{"compound": "orthorhombic tridymite (SiO2)", "space_group": "C2221", "method": "rigid-ion Morse (force field)", "volume [Å3/atom]": 15, "observed": "volume = 15.08 Å³/atom (diffraction)"}
{"compound": "LaPdZn", "space_group": "Pnma", "system": "+2% uniaxial strain along [001]", "method": "hybrid DFT (HSE06)", "volume [Å3/atom]": 22}
{"compound": "CuBSe2", "space_group": "Pna21", "method": "DFT (r2SCAN)", "volume [Å3/atom]": 17}
{"compound": "HfTa7O20", "space_group": "P1, #1", "method": "DFT (r2SCAN)", "volume [Å3/atom]": 12}